First-principles data

1. pyrite-type nickel diselenide (No. 205), double counting: fixed, kelvin: 600: PBEsol+DMFT at 600 K with a fixed double counting, paramagnetic paramagnet's gap by DMFT 0.0 eV, mass enhancement by DMFT 1.6, electronic heat capacity coefficient γ by DMFT, per formula unit 8.7 mJ/(mol K²), paramagnet's largest lasting local moment along one axis by DMFT 0.3 μB, largest instantaneous local moment along one axis by DMFT 1.09 μB; vs observed: NiSe2 (Pa-3): Sommerfeld coefficient 8.49 mJ/(mol K²) (by heat capacity)
2. hexagonal diamond elemental silicon (Si): PET-OMAD-S (machine-learned potential) entropy at 298.15 K 20.67 J/(mol K); vs observed: Si (cubic, Fd-3m): standard entropy 4.5 cal/(mol K)
3. Ge1 Hf1 (No. 63), element: Ge: PBEsol, harmonic ratio of the lowest phonon gap's upper edge to its lower (1 if there is no gap) by PBEsol 1.06, zero-point energy by PBEsol 28.6 meV per atom, vibrational entropy at 298 K by PBEsol 71.4 J/(mol K), mean frequency of Ge's vibrations by PBEsol 193 cm⁻¹, mean force constant of Ge by PBEsol 172 N/m, root-mean-square displacement of Ge along one axis at 0 K by PBEsol 0.0377 Å
4. C3 Ti2 V1 (No. 139): PET-OMAD-S (machine-learned potential) lowest optical phonon at the zone centre (negative if imaginary) 232.2 cm⁻¹, mean linear thermal expansion coefficient at 300 K 6.384 10⁻⁶/K, mean Grüneisen parameter at 300 K 1.590, heat capacity at constant pressure at 300 K 105.00 J/(mol K), entropy at 298.15 K 84.54 J/(mol K)